In3Bi2 (P-3m1) was studied in a learned potential, harmonic, on a structure that the potential relaxed and DFT didn't, where its frequency of the softest zone-centre optic mode with a machine-learning interatomic potential (negative when imaginary) equals 42 cm^-1, its highest Γ-point phonon frequency without LO-TO splitting (machine-learning potential) equals 102 cm^-1, its MLIP-predicted frequency of the softest cell-doubling mode (negative for an unstable mode) equals 16 cm^-1, its frequency of the most unstable phonon mode with a machine-learned interatomic potential (negative, or 0 if all modes are stable) equals 0 cm^-1, its highest phonon frequency from a machine-learned interatomic potential equals 113 cm^-1 and its average vibrational frequency calculated with a machine-learned force field equals 66 cm^-1. Within PET-MAD-S 1.6 (machine-learned potential), Ga6AsSb5 (Cm) (+1% biaxial strain in the (001) plane, other dimensions held) is found to have an energy difference ΔE with respect to the unstrained lattice of 2.105 meV atom⁻¹ and an avg. in-plane stress (+ = tension) of 1.191 GPa. SrPtN (P42/mmc) was studied in phonons alone in r²SCAN, at 300 K, where its electron λ_mfp (300 K, r2SCAN) equals 34.0 nm. Within WC, MgCdZn2O4 (Pm) (under +4.5% shear between [100] and [010]) is found to have a calculated band-gap energy of 0.73 eV. SmPtSi3 (I4mm) was studied in r²SCAN, where its average volume per atom equals 17.6 Å³/atom. calcium carbodiimide (CaCN2) (R-3m) was studied in PBEsol (remark: without LO-TO splitting), where its top zone-centre optical mode equals 2074 cm^-1. In the lab, it shows a highest zone-centre phonon of 2031 cm⁻¹ (powder, IR absorption). YAl3C3 (P63/mmc) was studied in r²SCAN+D3, where its calculated band-gap energy equals 0.20 eV. ordered Zr0.5Ti0.5O2 (Pmmn) was studied in r²SCAN, where its calculated smallest direct gap equals 2.694 eV. Experimentally, Zr0.5Ti0.5O2 (alloy, Pbcn) has a band gap of 3.65 eV (diffuse reflectance at room temperature). Within vdW-DF-cx, Pa2NTe2 (P-3m1) (remark: the magnetic order is undecided) is found to have a largest atomic magnetic moment of 0.23 μ_B, a Js of 0.07 T, an absolute DOS spin polarization at EF of 23 % and an energy gain of the FM state over the most stable alternative spin configuration of 0.0 meV per magnetic atom. Within VASP (PBEsol with hybrid band edges), niobium-doped MoTe2 containing 10 mol% MoSe2, with a dopant concentration of 10^20.2 cm⁻³, after growth in 10^−0.5 bar of hydrogen at 675 °C and anion share 0.6 followed by annealing at 650 °C is found to have a log₁₀(p/cm⁻³) of 19.64, an acceptor level above the valence band maximum of 0.114 eV, a log10 of the solubility limit in cm⁻³ of 21.15 and a supersaturation expressed as a chemical potential difference of -0.280 eV. Within r²SCAN with independent particles and G0W0's gap, where absorption reaches 1 per μm, KNaB10C2 (I4mm) (gap: G0W0, wavelength: 1550, thickness: 500) (remark: by direct transitions alone, 1.82 eV above the indirect gap) is found to have a photon energy at α = 1 × 10⁴ cm⁻¹ of 4.06 eV. BaPdHgPb2 (P4/nmm) was studied in r²SCAN, where its density ρ equals 9.97 g/cm3, its cohesive energy Ec equals 2.98 eV/atom and its electronic density of states at the Fermi level N(EF) equals 0.38 per eV per atom. Within r²SCAN, CsLiSO4 (P4/nbm) is found to have a formation energy from the elements of -1.95 eV/atom. InAl3N3As (P3m1) was studied in PBEsol, where its average volume per atom equals 14.2 Å³/atom. Within PBE+D3(BJ), a free-standing 2D crystal of Ga2Te2ClI (P2/m) (layer number N = 1) is found to have a cleavage energy of 0.25 J m-2. Tl2ZrTeO6 (Fm-3m) was studied in HSE06, where its calculated band-gap energy equals 1.77 eV. VWN (P4/nmm) was studied in PET-MAD-S 1.6 (machine-learned potential), where its C44 equals 85.83 GPa, its νH equals 0.315, its longitudinal sound speed in the polycrystalline material equals 5.837 km/s, its S-wave velocity of the polycrystalline material equals 3.036 km/s and its ΘD (elastic) equals 454.9 K. Zr3NbN4 (Pm-3m) (at the lattice parameters of Ti3NbN4) was studied in PBE, where its density of states within about 0.2 eV of the Fermi energy equals 0.333 states/eV per atom. LuPdPtSn (F-43m) was studied in r²SCAN, where its average volume per atom equals 18.6 Å³/atom. Within PBE linear response, mean field, VFe2Ru (F-43m) (transition: Curie) is found to have a TC^MFA (linear response) of 1400 K. Ag3TeI (Pmn21) was studied in r²SCAN+rVV10, where its density ρ equals 6.82 g/cm3 and its cohesive energy Ec equals 2.81 eV/atom. Within r²SCAN, VMo2B6 (R-3m) is found to have a formation energy from the elements of -0.56 eV/atom. Within SevenNet-l3i5 (machine-learned potential), Mg4GeSiO8 (P3m1) (+2.25% biaxial strain in the (10-10) plane) is found to have an energy difference ΔE with respect to the unstrained lattice of 8.101 meV atom⁻¹ and an avg. in-plane stress (+ = tension) of 5.064 GPa. Within LDA, rock-salt baria (Fm-3m) is found to have an effective mass of electrons of 0.49 m_e. Measurements on BaO (phase not stated) find an electron mass of 0.86 m_e (500 to 700 K, polaron, Hall mobility). Within PBEsol, LiBe5H11 (C2221) is found to have a density ρ of 0.79 g/cm3. Within r²SCAN, WMo2Pt (P4/mmm) is found to have a density of states within about 0.2 eV of the Fermi energy of 0.746 states/eV per atom, a mean magnitude of the group velocity on the Fermi surface of 6.262 10⁵ m/s, a shear modulus (VRH average) of 122.7 GPa, a VRH Young's modulus of 322.9 GPa, a C11 of 386.2 GPa and a C12 of 244.8 GPa. Within GW (G₀W₀@PBE), MgO (Fm-3m) (+1% biaxial strain in the (111) plane) is found to have a calculated smallest direct gap of 6.909 eV. In the lab, unstrained MgO (rock-salt, Fm-3m) shows a band gap of 7.8 eV (approximate). Cs4Br3F2 (P-1) was studied in rev-vdW-DF2, where its formation energy from the elements equals -1.97 eV/atom. ordered Sr0.25Ca0.75O (Pm-3m) was studied in PBE+D3 (remark: doubtful: it includes the strain energy of another functional's geometry), where its formation energy referenced to the Fm-3m phases of SrO and CaO equals 42.02 meV atom⁻¹. Within r²SCAN, Ta2RuCu (P4mm) is found to have a ρ0λ within the basal plane of 14.04 10⁻¹⁶ Ω m² and a ρ × λ parallel to the c axis of 23.56 10⁻¹⁶ Ω m². Within r²SCAN, ruthenium monoboride (RuB) (Cmcm) is found to have a density ρ of 9.63 g/cm3, a cohesive energy Ec of 6.37 eV/atom and an electronic density of states at the Fermi level N(EF) of 0.798 per eV per atom. NaSr2GdTe4 (Cmmm) was studied in r²SCAN, where its density ρ equals 5.07 g/cm3, its energy above the convex hull of competing phases equals 16 meV atom⁻¹ and its cohesive energy Ec equals 4.01 eV/atom.